{"compound": "AsSb2Te4", "space_group": "R-3m", "method": "DFT (LDA)", "cell volume per atom [Å³ per atom]": 29.2}
{"compound": "C5As4", "space_group": "R3c", "method": "r²SCAN+rVV10", "cell volume per atom [Å³ per atom]": 22.1}
{"compound": "Sr2AlOsO6", "space_group": "Fm-3m", "method": "DFT (r2SCAN)", "cell volume per atom [Å³ per atom]": 11.5}
{"compound": "Fe6AlGe", "space_group": "P4/mmm", "method": "DFT (r2SCAN)", "cell volume per atom [Å³ per atom]": 12.1}
{"compound": "CdZn3Se4", "space_group": "R3m", "system": "-1.2% biaxial strain parallel to (11-20)", "method": "DFT (r2SCAN)", "cell volume per atom [Å³ per atom]": 23.8}
{"compound": "CaCrP2O7", "space_group": "P21/c", "lab value": "CaCrP2O7 (P-1): volume = 11.85 Å³/atom (diffraction)", "method": "r²SCAN+U", "cell volume per atom [Å³ per atom]": 12.0}
{"compound": "C7H8BrNO2", "space_group": "P21/c", "method": "r²SCAN+rVV10", "cell volume per atom [Å³ per atom]": 10.2}
{"compound": "TlInUCl6", "space_group": "P-31c", "method": "r²SCAN+U", "cell volume per atom [Å³ per atom]": 35.4}